Simulation summary

formula	space group	system	functional	remark	volume [Å³/atom]	measured
monoclinic ordered InI0.5Br0.5	C2/m, no. 12	-	GGA-PBEsol	-	38	-
orthorhombic W3O8	Pbam, no. 55	-	r²SCAN+U	-	13	-
tetragonal TiV5W2	I4/mmm, no. 139	-	HSE	-	14	-
hexagonal Dy5Ru19P12	P-62m, no. 189	-	r²SCAN	-	15	-
rhombohedral Zr2OsCo	R-3m, no. 166	-1.5% (110) biaxial strain	r²SCAN	not the ground state	17	-
PtOCl3	P2/c	-	r²SCAN+rVV10	-	24	-
tetragonal Zr3GeO8	I-42m, no. 121	-	r²SCANh	-	11	volume 10.91 Å³/atom (diffraction)
tetragonal Ti2TaZn	P4/mmm, no. 123	-	GGA-PBEsol	-	16	-
SrMgCr2O8	P-3m1	-	r²SCAN	-	14	-
monoclinic ordered Ta0.5Nb0.5GeAs3	C2/m, no. 12	-	r²SCAN+rVV10	-	19	-
monoclinic PbTi2SnW2O12	Pc, no. 7	-	r²SCAN	-	12	-
tetragonal NbPd2Al	P4/mmm, no. 123	-	r²SCAN	-	15	-
ThCr2Si2-type SmCo2P2	-	uniaxial strain ∥ [001]: -0.8%	BEEF-vdW	-	15	-
triclinic C10H7N3	P-1, no. 2	-	r²SCAN+rVV10	-	10	volume 10.56 Å³/atom (293 K, diffraction)
trigonal Rb3Pm(BO3)2	P-3m1, no. 164	-	r²SCAN	-	17	-
orthorhombic Sc2ZrRh	Imm2, no. 44	-	r²SCAN	-	20	-